compound & space group & case & theory & remark & net magnetic moment μ [μ_B/atom] & measured \\
\hline
CoPt3V & C2/c & - & r2SCAN & - & 0.00 & - \\
CuHg8Zn7O16 & C2/m & - & r²SCANh & the magnetic order is undecided & 0.00 & - \\
Ba2CuFeO6Pb2 & Pnc2 & - & r²SCAN+U & - & 0.00 & - \\
AlB2-type plutonium diboride & - & ε_[0001] = +1%, uniaxial & PBEsol & not the ground state & 1.29 & - \\
Ti2PdIn & P21/m & - & r2SCAN & - & 0.00 & - \\
MnO6SnSr2 & I4/m & - & revM06 & - & 0.30 & - \\
Al8O28PV7 & P1 & - & HSE06 & the magnetic order is undecided & 0.18 & - \\
zinc indate & Imma & - & r2SCAN & - & 0.00 & - \\
GePd2Sr2 & Fdd2 & - & r²SCAN+rVV10 & - & 0.00 & - \\
Ba8In2P & C2/m & - & r2SCAN & - & 0.00 & - \\
F8NaRb2U & I-4m2 & - & r²SCAN+U & - & 0.08 & - \\
L21 Co2GeSc & - & - & r2SCAN & - & 0.00 & - \\
PrIrBr & P-3m1 & - & r²SCAN+rVV10 & 4f moments left out & 0.00 & - \\
CsCu2S2TaTe2 & Ama2 & - & r²SCAN+rVV10 & - & 0.00 & - \\
TiMn & Pm-3m & - & r2SCAN & the magnetic order is undecided & 0.47 & - \\
Br2Cl3Re & P-1 & - & r²SCAN+rVV10 & - & 0.33 & - \\
Al3C3Dy & P-6m2 & - & r²SCAN+rVV10 & 4f moments left out & 0.00 & - \\
Cd2Na3O6Rh & C2/m & - & r2SCAN & - & 0.00 & - \\
LaMg4Zn2 & P42/mnm & - & r2SCAN & - & 0.00 & - \\
Cl7PuRb3 & Cm & - & r²SCAN+rVV10 & - & 0.36 & - \\
Cl2F2K2Ni & C2/m & - & r²SCAN+U & - & 0.29 & - \\
CuS3Zr & P21/m & - & r2SCAN & - & 0.00 & - \\
CaSn2 & R-3m & - & r2SCAN & - & 0.00 & - \\
V3B2 & P4/mbm & - & r2SCAN & - & 0.00 & - \\
B2Nb2Ru5Si & P4/mbm & - & r2SCAN & - & 0.00 & - \\
BiK3Pu2Te6 & C2/m & - & r²SCAN+rVV10 & - & 0.00 & - \\
B4Co3Mn & Pm & - & r2SCAN & - & 0.28 & Co0.75Mn0.25B (alloy, Pnma): saturation moment per atom = 0.2646 μB (VSM) \\
BaB6 & Pm-3m & - & r2SCAN & - & 0.00 & - \\
Cu3O4 & Ibam & - & r2SCAN & - & 0.00 & - \\
Fe3Ni3Pt4Ru2 & P2/m & - & HSE06 & not the ground state & 1.53 & - \\
AlLa3S7V & P63 & - & r2SCAN & - & 0.00 & - \\
BiFeO6Tl2 & P1 & collinear up-up-down state & HSE06 & - & 0.17 & - \\